crystal & space group & system & theory & remark & result & measured \\
\hline
Hf$_{2}$GeSiO$_{8}$ & #35 & - & DD-r²SCANH & - & theoretical bandgap 5.57 eV & - \\
CaSi on Si(001), with segregated As & - & - & r²SCAN with HSE06 band edges & this method failed its lab check & n-type SBH 0.27 eV; p-type SBH 0.85 eV & - \\
MgGa$_{5}$ & #189 & - & r2SCAN meta-GGA & - & CIELAB lightness L* 97; CIELAB a* (+ red, − green) 0.00; b* 0.00; chroma C* 0.00 & - \\
fcc Cu (110) on a rhombohedral BaTiO$_{3}$ (11$\bar{2}$0) substrate & - & - & r²SCAN+rVV10 & - & shortest film–substrate distance 1.94 Å; interface dipole Δ 0.98 eV & - \\
fcc Pd (100) on a monoclinic AlGa$_{3}$N$_{4}$ (010) [wurtzite (11-20)] substrate & - & - & r²SCAN+rVV10 & - & shortest film–substrate distance 2.08 Å; interface dipole Δ 0.312 eV & - \\
NaLiBa$_{2}$H$_{6}$ & #225 & - & r2SCAN meta-GGA & - & mean atomic volume 13.9 Å3/atom & - \\
Sm$_{2}$O$_{2}$Se & #164 & electrons as charge carriers & r²SCAN + SOC & - & thermopower S with 1e+18 carriers/cm³ at 900 K -637 uV/K; thermopower S with 1e+19 carriers/cm³ at 900 K -439 uV/K; thermopower S with 1e+20 carriers/cm³ at 900 K -247 uV/K; thermopower S with 1e+21 carriers/cm³ at 900 K -94 uV/K & - \\
HfZrRh & #63 & - & r2SCAN meta-GGA & - & Hf 5d PDOS at E$_{F}$ (states/eV/Hf atom) 0.58; Zr 4d PDOS at E$_{F}$ (states/eV/Zr atom) 0.55; Rh 4d PDOS at E$_{F}$ (states/eV/Rh atom) 0.59 & - \\
IrGe$_{4}$ & #152 & - & r2SCAN meta-GGA & - & Ir 5d PDOS at E$_{F}$ (states/eV/Ir atom) 0.15; Ge 4s PDOS at E$_{F}$ (states/eV/Ge atom) 0.047; Ge 4p PDOS at E$_{F}$ (states/eV/Ge atom) 0.19 & - \\
WGe$_{2}$ & #139 & - & BEEF-vdW & - & wavenumber of the lowest-lying optical phonon at the Brillouin zone centre (negative if imaginary) 166.0 cm⁻¹ & - \\
LaRh$_{2}$B$_{2}$N & #139 & - & r2SCAN meta-GGA & - & nearest-neighbour B–N distance 1.46 Å; nearest-neighbour Rh–B distance 2.20 Å; nearest-neighbour La–N distance 2.76 Å & - \\
ZnV$_{3}$O(PO$_{4}$)$_{3}$ & #4 & - & r²SCAN+U & - & number of electrons in occupied 3d states per Zn atom 10; DOS-weighted average of E − E$_{VBM}$ over occupied Zn 3d states -7.13 eV; number of electrons in occupied 3d states per V atom 3.1; DOS-weighted average of E − E$_{VBM}$ over occupied V 3d states -2.49 eV; number of electrons in occupied 3p states per P atom 1.0; DOS-weighted average of E − E$_{VBM}$ over occupied P 3p states -7.26 eV & - \\
LaPd5P & P4/mmm & - & HSE06 hybrid DFT & - & theoretical bandgap 0.00 eV & - \\
NbTe$_{2}$ & #194 & - & r²SCAN+rVV10 & - & R(450 nm) 37 %; R(550 nm) 38 %; R(633 nm) 37 %; R(650 nm) 37 % & - \\
glassy Y–Hf–Al–La–O (11 at.% Y, 10.6 at.% Hf, 9.5 at.% Al, 6.8 at.% La and 62.1 at.% O) & - & - & r²SCAN+rVV10 & a learned potential made the glass; this method failed its lab check; its conductivities tend to be low & AF thermal conductivity at 100 K 0.401 W/(m K); AF thermal conductivity at 150 K 0.552 W/(m K); AF thermal conductivity at 200 K 0.661 W/(m K); AF thermal conductivity at 250 K 0.738 W/(m K); AF thermal conductivity at 400 K 0.859 W/(m K); AF thermal conductivity at 500 K 0.895 W/(m K) & - \\
La$_{5}$Se$_{5}$S & #12 & - & r²SCAN+rVV10 & - & nearest-neighbour La–S distance 2.93 Å; nearest-neighbour La–Se distance 2.94 Å & - \\
Mg3Ni4Ga & I4/mmm & - & r2SCAN meta-GGA & - & interband contribution to ε$_{2}$ at 3 eV 9.7; interband contribution to ε$_{2}$ at 5 eV 6.1 & - \\
YPd2Al & P63/mmc & - & r2SCAN meta-GGA & - & ρ × λ (worst axis) 14.9 ×10⁻¹⁶ Ω m² & - \\
Sc$_{2}$NbC$_{2}$ & #15 & - & r2SCAN meta-GGA & - & interband ε$_{2}$ averaged over 800–2500 nm 24 & - \\
HfVO$_{4}$ & - & (001)-oriented slab, ~10 Å thick ({110} of the parent tetragonal lattice), outermost O replaced by Se & mBEEF & doubtful & electronic DOS in a window of about ±0.2 eV centered on the Fermi energy 0.112 states/eV per atom; spin polarization near the Fermi level 74.89 % & - \\
α-Fe$_{2}$O$_{3}$ & - & - & optB88-vdW & - & orientation-averaged shear modulus G 73.0 GPa; isotropic modulus of elasticity E 192 GPa; isotropic Poisson's ratio 0.317; elastic constant C$_{11}$ 289 GPa; elastic constant C$_{12}$ 135 GPa; elastic constant C$_{13}$ 116 GPa & shear modulus = 92.8 GPa (hematite, 298 K), Young's modulus = 228 GPa (298 K), Poisson's ratio = 0.308 (hematite, polycrystal, 298 K, ultrasonic interferometry), C11 = 355.9 GPa (single crystal, 298 K, ultrasonic) \\
Ti$_{2}$CGe & #160 & - & r²SCAN+SOC & - & electronic DOS in a window of about ±0.2 eV centered on the Fermi energy 0.430 states/eV per atom; average v$_{F}$ 4.733 10⁵ m/s & - \\
NbCoAl & #38 & - & r2SCAN meta-GGA & - & density of states at the Fermi level 0.78 per eV per atom & - \\
Cu$_{4}$GeP$_{10}$ & #160 & - & r2SCAN meta-GGA & - & formation enthalpy -0.14 eV/atom & - \\